{"formula": "AlMoO(PO4)2", "sg": "P4/ncc, No. 130", "xc": "r2SCAN+U", "molar heat capacity at constant volume at 50 K [J/(mol K)]": 35, "molar heat capacity at constant volume at 100 K [J/(mol K)]": 83, "molar heat capacity at constant volume at 200 K [J/(mol K)]": 156, "molar heat capacity at constant volume at 298 K [J/(mol K)]": 204, "molar heat capacity at constant volume at 600 K [J/(mol K)]": 276, "molar heat capacity at constant volume at 1000 K [J/(mol K)]": 304}
{"formula": "ZrFeRhGa", "sg": "F-43m, No. 216", "xc": "PBEsol+DMFT", "electronic specific-heat coefficient γ [mJ/(mol K²)]": 1.624}
{"formula": "Cd2GeO4", "sg": "R-3, No. 148", "xc": "harmonic phonons in HSE06 (as a correction to r2SCAN's)", "remark": "relaxed again to a volume 11% larger than its try's", "vibrational entropy at 298 K (HSE06) [J/(mol K)]": 177.1, "HSE06 harmonic constant-volume heat capacity C_V at 298 K [J/(mol K)]": 135.8, "ω_upper/ω_lower of the lowest phonon gap (HSE06, 1 if none)": 1.11, "HSE06 hybrid-functional frequency of the top Gamma-point mode excluding the LO shift [cm-1]": 796, "HSE06 imaginary soft-mode frequency (most negative value, 0 if none) [cm-1]": 0, "lowest ω_opt(Γ) from HSE06 (< 0 if imaginary) [cm-1]": 37}
{"formula": "tetragonal Mo2B", "sg": "I4/mcm", "lab value": "band gap = 0 eV (a metal, no gap), Sommerfeld coefficient = 8.52 mJ/(mol K²)", "xc": "PBEsol+DMFT at 600 K with a fixed double counting, paramagnetic", "charge gap of the paramagnetic DMFT solution [eV]": 0.0, "DFT+DMFT mass enhancement factor": 1.10, "Sommerfeld coefficient γ per formula unit from DMFT [mJ/(mol K²)]": 5.5, "max. local √⟨m_z²⟩ (DMFT) [μB]": 1.74, "max. long-lived local moment m_z (DMFT, PM phase) [μB]": 0.09}
{"formula": "Sr2Cu(PO4)2", "sg": "C2/m, No. 12", "xc": "r2SCAN", "molar heat capacity at constant volume at 50 K [J/(mol K)]": 44, "molar heat capacity at constant volume at 100 K [J/(mol K)]": 108, "molar heat capacity at constant volume at 200 K [J/(mol K)]": 181, "molar heat capacity at constant volume at 298 K [J/(mol K)]": 225, "molar heat capacity at constant volume at 600 K [J/(mol K)]": 286, "molar heat capacity at constant volume at 1000 K [J/(mol K)]": 308}
{"formula": "TaRuAu", "sg": "I4mm, No. 107", "xc": "PBEsol+DMFT", "electronic specific-heat coefficient γ [mJ/(mol K²)]": 1.284}
{"formula": "Fe2GaC", "sg": "P-6m2, No. 187", "case": "(10-10) plane strained biaxially by -1%", "xc": "PBEsol+DMFT", "electronic specific-heat coefficient γ [mJ/(mol K²)]": 30.340}
{"formula": "TaPdCuIn", "sg": "F-43m", "xc": "PBEsol+DMFT", "electronic specific-heat coefficient γ [mJ/(mol K²)]": 4.212}
{"formula": "Ca3CuIn3Si2", "sg": "P-62m, No. 189", "xc": "r2SCAN", "E above hull [meV/atom]": 94, "cohesive energy [eV/atom]": 3.43, "DOS at E_F [per eV per atom]": 0.19, "bare Sommerfeld coefficient [mJ/(mol K²)]": 4.05, "ρ_calc [g/cm³]": 4.81}
{"formula": "Y2Pt5Ga", "sg": "I4mm, No. 107", "xc": "r2SCAN", "E above hull [meV/atom]": 106, "cohesive energy [eV/atom]": 5.95, "DOS at E_F [per eV per atom]": 0.28, "bare Sommerfeld coefficient [mJ/(mol K²)]": 5.36, "ρ_calc [g/cm³]": 14.19, "DFT+SOC formation energy [eV/atom]": -0.977}
{"formula": "La2C2Se", "sg": "C2/c, No. 15", "xc": "r2SCAN", "E above hull [meV/atom]": 0.0, "cohesive energy [eV/atom]": 6.27, "DOS at E_F [per eV per atom]": 0.27, "bare Sommerfeld coefficient [mJ/(mol K²)]": 3.20, "ρ_calc [g/cm³]": 5.77}
{"formula": "Y7ScO12", "sg": "C2/c, No. 15", "xc": "r2SCAN, harmonic", "vibrational contribution to the entropy at 298 K using the r²SCAN functional [J/(mol K)]": 386, "max. phonon frequency at q = 0 (r2SCAN, without NAC) [cm-1]": 601, "r²SCAN minimum phonon frequency (negative if imaginary, otherwise set to 0) [cm-1]": 0, "frequency of the lowest-lying optic mode at the Brillouin-zone centre (r²SCAN, imaginary taken as negative) [cm-1]": 111, "r²SCAN mean phonon frequency [cm-1]": 326, "zero-point energy E_ZP from r2SCAN phonons [meV/atom]": 60.6}
{"formula": "Pd3Te2", "sg": "Cmcm", "lab value": "density = 9.87 g/cm³ (Rh3Te2 type, X-ray density, X-ray diffraction)", "xc": "r2SCAN", "E above hull [meV/atom]": 63, "cohesive energy [eV/atom]": 3.70, "DOS at E_F [per eV per atom]": 0.52, "bare Sommerfeld coefficient [mJ/(mol K²)]": 6.10, "ρ_calc [g/cm³]": 9.62, "DFT+SOC formation energy [eV/atom]": -0.322}
{"formula": "ScAlRh2", "sg": "Fm-3m, No. 225", "xc": "PBEsol+DMFT", "electronic specific-heat coefficient γ [mJ/(mol K²)]": 1.304}
{"formula": "ordered Ge0.75Sn0.25O2", "sg": "Pmmm, No. 47", "xc": "PBEsol", "min. optical phonon freq. at Γ (imag. as negative) [cm-1]": 110.4, "linear CTE α_avg (300 K) [ppm/°C]": 5.215, "mean Gruneisen parameter ⟨γ⟩ (300 K)": 1.124, "C_p at 300 K [J/(mol K)]": 54.15, "S at 298.15 K [J/(mol K)]": 48.06}
{"formula": "CaSnI4", "sg": "C2/m, No. 12", "xc": "r2SCAN+rVV10", "molar heat capacity at constant volume at 50 K [J/(mol K)]": 94.2, "molar heat capacity at constant volume at 100 K [J/(mol K)]": 129.0, "molar heat capacity at constant volume at 200 K [J/(mol K)]": 143.4, "molar heat capacity at constant volume at 298 K [J/(mol K)]": 147.0, "molar heat capacity at constant volume at 600 K [J/(mol K)]": 148.8, "molar heat capacity at constant volume at 1000 K [J/(mol K)]": 149.4}
{"formula": "WFeB4", "sg": "P-6m2", "xc": "r2SCAN", "E above hull [meV/atom]": 113, "cohesive energy [eV/atom]": 6.42, "DOS at E_F [per eV per atom]": 0.22, "bare Sommerfeld coefficient [mJ/(mol K²)]": 3.12, "ρ_calc [g/cm³]": 8.97, "DFT+SOC formation energy [eV/atom]": -0.177}
{"formula": "Cu3Sn IMC", "xc": "r2SCAN", "volume change relative to the constituent elements [%]": -9.40, "formation energy relative to the pure elements [kJ/mol]": -0.744, "energy above competing phases [kJ/mol]": 9.2, "Young's modulus E [GPa]": 129, "bulk elastic modulus [GPa]": 125, "shear modulus (μ) [GPa]": 49}
{"formula": "SrSnNbN3", "sg": "Pbcn", "xc": "PET-MAD, harmonic, at constant volume, on a structure that the potential relaxed and DFT didn't", "harmonic phonon heat capacity at 298 K calculated with a machine-learned potential [J/(mol K)]": 120.6}
{"formula": "HfTaVC2", "sg": "C2, No. 5", "xc": "PBEsol+DMFT", "electronic specific-heat coefficient γ [mJ/(mol K²)]": 3.965}
{"formula": "D022 WNi3", "case": "pressure: 5 GPa", "xc": "PBEsol+DMFT", "electronic specific-heat coefficient γ [mJ/(mol K²)]": 8.184}
{"formula": "U2Ni2Sn", "sg": "P4/mbm, No. 127", "lab value": "Sommerfeld coefficient = 187 mJ/(mol K²) (from 7 to 17 K, from the heat capacity, on a single crystal)", "xc": "r2SCAN", "E above hull [meV/atom]": 67, "cohesive energy [eV/atom]": 4.97, "DOS at E_F [per eV per atom]": 0.80, "bare Sommerfeld coefficient [mJ/(mol K²)]": 9.40, "ρ_calc [g/cm³]": 12.02, "DFT+SOC formation energy [eV/atom]": -0.300}
{"formula": "PtInAl", "sg": "Pnma", "xc": "r2SCAN", "E above hull [meV/atom]": 97, "cohesive energy [eV/atom]": 4.60, "DOS at E_F [per eV per atom]": 0.34, "bare Sommerfeld coefficient [mJ/(mol K²)]": 2.43, "ρ_calc [g/cm³]": 10.53, "DFT+SOC formation energy [eV/atom]": -0.694}
{"formula": "BaLa2IrO6(O2)", "sg": "P2/m, No. 10", "xc": "r2SCAN", "molar heat capacity at constant volume at 50 K [J/(mol K)]": 52, "molar heat capacity at constant volume at 100 K [J/(mol K)]": 118, "molar heat capacity at constant volume at 200 K [J/(mol K)]": 202, "molar heat capacity at constant volume at 298 K [J/(mol K)]": 241, "molar heat capacity at constant volume at 600 K [J/(mol K)]": 282, "molar heat capacity at constant volume at 1000 K [J/(mol K)]": 293}